Within r²SCAN, AlLa4Ni (P2_1/m, #11) is found to have a magnetisation of 0.028 T and a spin polarisation at Fermi level of 8 %.
AgBa2F8 (Immm, #71) (temperature: 300 K) was studied in r²SCAN, where its median free path (heat carriers) equals 5.3 nm, its median speed (heat carriers) equals 1.8 km/s and its median lifetime (heat carriers) equals 2.8 ps.
Within r2SCAN + spin-orbit coupling, hole carriers in Ge3SeTe2 (P3m1, #156) (remark: The undoped crystal's own electrons and holes change the coefficient by 10 μV/K or more up to 10¹⁸ per cm³ at 600 K and up to 10¹⁹ at 900 K, and the second set's often at heavier doping and lower temperature too. Those values, of which some even have their sign reversed, hang on the gap, and on giving electrons and holes the same relaxation time. r2SCAN usually makes a gap too narrow. HSE06 gives these bands a gap of 0.57 eV) is found to have a highest power factor over relaxation time (with a coefficient of at least 100 microvolt per K, 300 K) of 8.7 ×10¹⁰ W/(m K² s) and a highest power factor over relaxation time (with a coefficient of at least 100 microvolt per K, 600 K) of 44 ×10¹⁰ W/(m K² s).
Within r2SCAN+rVV10, AgCl4KSr (P2_1/m, #11) is found to have an energy above hull of 81 meV/atom, a cohesive energy of 3.64 eV/atom and a density of 3.23 g/cm³.
Within vdW-DF-cx, Ta5W2 (C2/m) is found to have a volume of 17 Å³/atom.
Ag(111) deposited on Mg-terminated KMgF3(001) was studied in r2SCAN+rVV10 (remark: this method failed a lab check: a work of adhesion's change between two substrates), where its work of separation equals 0.450 J/m², its work of adhesion (at most twice the metal's surface energy) equals 0.455 J/m² and its contact angle equals 129 degrees.
Within GGA-PBEsol, B4Co3Fe (Pm, #6) (-1.5% uniaxial deformation along [010]) is found to have a net magnetic moment of 0.1 μB/atom.
BaO8PtV2 (P-3, #147) was studied in r2SCAN + spin-orbit coupling, where its r2SCAN gap with the coupling equals 2.25 eV.
Within HSE, C5H9FN2O3 (P212121) is found to have a calculated least direct gap of 6.31 eV and a calculated band gap with spin-orbit coupling of 6.31 eV.
Within r2SCAN+U, manganese aluminum oxide (Imma, #74) (temperature: 600 K) is found to have a cubic forces at classical thermal displacements percent of harmonic of 20, a four phonon percent of heat carrying phonons scattering of 8 and a tunnelling percent of conductivity of 13.
Within r2SCAN+U, BiCuF6 (R-3) is found to have an electrons per atom (filled shells, Bi 6s) of 1.8, a band centre from the valence band top (filled shells, Bi 6s) of -7.15 eV, an electrons per atom (filled shells, Bi 6p) of 0.9, a band centre from the valence band top (filled shells, Bi 6p) of -4.15 eV, an electrons per atom (filled shells, Cu 3d) of 8.7 and a band centre from the valence band top (filled shells, Cu 3d) of -5.41 eV.
Within HSE, Fe3Mn2O24P6V (R3, #146) is found to have a calculated band gap of 1.8 eV.
Within r²SCAN, Li8PbSn2 (R-3m, #166) is found to have an interband ε2 (0.5 eV) of 35, an interband ε2 (0.75 eV) of 15, an interband ε2 (1 eV) of 21, an interband ε2 (1.25 eV) of 10, an interband ε2 (1.5 eV) of 9.3 and an interband ε2 (2 eV) of 11.
Ba2In5Mg3 (Ibam, #72) was studied in r²SCAN, where its states at the Fermi level per eV per atom of its element (Ba 5d) equals 0.43, its states at the Fermi level per eV per atom of its element (In 5s) equals 0.051 and its states at the Fermi level per eV per atom of its element (In 5p) equals 0.45.
Hf4NbRh3 (Pmmm, #47) was studied in r²SCAN, where its states at the Fermi level equals 0.58 per eV per atom.
Within GGA-PBEsol, Mg3O2Se (Cc, #9) is found to have a formation energy of -2.1 eV/atom.
Within r2SCAN+rVV10, BiCa4HSn (Cmcm, #63) is found to have a mean Bader charge (Ca) of 1.35 e, a mean Bader charge (Sn) of -2.49 e, a mean Bader charge (Bi) of -2.09 e and a mean Bader charge (H) of -0.84 e.
FePO4·H2O (C2/c, #15) was studied in r2SCAN+U, where its electron density of states mass equals 19 m_e, its effective density of conduction states at 300 K equals 2.1e+21 per cm³, its distance to the next conduction band of its spin equals 0.00 eV, its hole mass equals 2.6 m_e, its hole density of states mass equals 2.6 m_e and its effective density of valence states at 300 K equals 1.1e+20 per cm³.
Within r2SCAN + spin-orbit coupling, Sr3Ge2N2 (P21/m) (remark: The undoped crystal's own electrons and holes change the coefficient by 10 μV/K or more up to 10²¹ per cm³ at 300 K, up to 10²¹ at 600 K and up to 10²¹ at 900 K, and the second set's often at heavier doping and lower temperature too. Those values, of which some even have their sign reversed, hang on the overlap, and on giving electrons and holes the same relaxation time. r2SCAN can close a real gap. HSE06 gives these bands no gap) is found to have a undoped Seebeck coefficient (300 K) of -3 μV/K, a undoped Seebeck coefficient (600 K) of -7 μV/K and a undoped Seebeck coefficient (900 K) of -11 μV/K.
Within r²SCAN, NaCu3F6 (Cmmm) is found to have a nearest neighbours (Cu–F) of 1.90 Å and a nearest neighbours (Na–F) of 2.41 Å.
Within r²SCAN, Cd2Ge2P3Sb (C2, #5) is found to have a formation energy of -0.1 eV/atom.
Within r²SCAN, BaCoO6Si (P312, #149) (remark: not the ground state) is found to have a lowest optical phonon at the zone centre (negative if imaginary) of 94.85 cm⁻¹.
A neodymium dopant on a barium site in Ba3S4SnTe (Cmcm, #63) (4c lattice site at (0, 0.05, 0.25) in reduced coordinates) was studied in HSE (remark: 4f levels left out), where its transition level above valence band (+1/-1) equals 1.63 eV and its transition level below conduction band (+1/-1) equals 1.13 eV.
Zr2PtZn16 (R3m) was studied in r²SCAN, where its mean interband ε2 from 800 to 2500 nm equals 42.
Within revPBE, Se5Th2 (Pbcn, #60) is found to have a volume of 25 Å³/atom. In the lab, it shows a volume of 24.07 Å³/atom (diffraction).
A sheet of PdBr3 (C2/m) (3 layers) was studied in rVV10 (remark: doubtful: the cells may differ in a second way, such as a distortion that only some of them made, so their differences needn't come from the stated change), where its cleavage energy equals 0.4 J/m2.
CaLa2P6Ru6 (Immm, #71) was studied in r²SCAN (remark: metallic, and in good metals electrons carry most of the heat), where its bulk over shear modulus equals 1.63, its longitudinal sound speed equals 5.29 km/s, its transverse sound speed equals 3.07 km/s, its mean sound speed equals 3.41 km/s, its Debye temperature equals 391 K and its minimum lattice thermal conductivity equals 0.95 W/(m K).
Al7GeSr2 (P4mm, #99) was studied in r²SCAN, where its interband ε2 (0.5 eV) equals 35, its interband ε2 (0.75 eV) equals 20, its interband ε2 (1 eV) equals 21, its interband ε2 (1.25 eV) equals 23, its interband ε2 (1.5 eV) equals 24 and its interband ε2 (2 eV) equals 29.
Within r²SCAN, As2Ca4Cs3RbSb2 (I4mm, #107) is found to have a density of 3.606 g/cm³, a mean distance to the nearest neighbour of 3.291 Å, a lattice constant a of 7.505 Å, a lattice constant c of 16.97 Å, a mean distance from Cs to its 14 nearest neighbours of 4.202 Å and a mean distance from Rb to its 14 nearest neighbours of 4.155 Å.
H2MnNpO6 (P-1, #2) was studied in r2SCAN+U, where its field gradient Vzz (Mn) equals 2.17 ×10²¹ V/m², its field gradient's asymmetry (Mn) equals 0.53, its quadrupole coupling size (Mn) equals 17.3 MHz, its highest NQR line (Mn) equals 4.95 MHz, its field gradient Vzz (H) equals 4.07 ×10²¹ V/m² and its field gradient's asymmetry (H) equals 0.08.
Within HSE06+D3, a freestanding sheet of SSb4Te5 (C2/m, #12) (2-layer stack) is found to have a surface ionization energy of 5.0 eV.
The manganese–scandium complex (Mn_Ga–Sc_Ga) in wurtzite gallium(III) nitride was studied in HSE (remark: shallow levels aren't counted), where its highest stable charge equals 2 e and its lowest stable charge equals -1 e.